Computed values

Within DFT (LDA), tetragonal TaRhRu2 [P4/mmm] is found to have a volume per atom of 14.1 Å^3/atom.

Within DFT-r2SCAN, NaBiF6 [R-3] is found to have a volume per atom of 15.7 Å^3/atom. As measured, NaBiF6 (R-3) has a volume of 16.36 Å³/atom (diffraction).

Within DFT-r2SCAN, monoclinic BaThF6 [C2] is found to have a volume per atom of 14.9 Å^3/atom.

Within DFT-r2SCAN, hexagonal ThPtSi [P6_3/mmc] is found to have a volume per atom of 21.3 Å^3/atom.

Within r²SCAN+rVV10, Pt3RhTe5 [P-3m1] is found to have a volume per atom of 23.3 Å^3/atom.

Within DFT-PBEsol, Mg3ZnO4 [Pm-3m] is found to have a volume per atom of 9.5 Å^3/atom.

Within DFT-r2SCAN, tetragonal Rb5AuSn4 [I-4] is found to have a volume per atom of 44.1 Å^3/atom.

Within DFT-PBEsol, tetragonal Ga2ScN3 [I-4m2] is found to have a volume per atom of 12.3 Å^3/atom.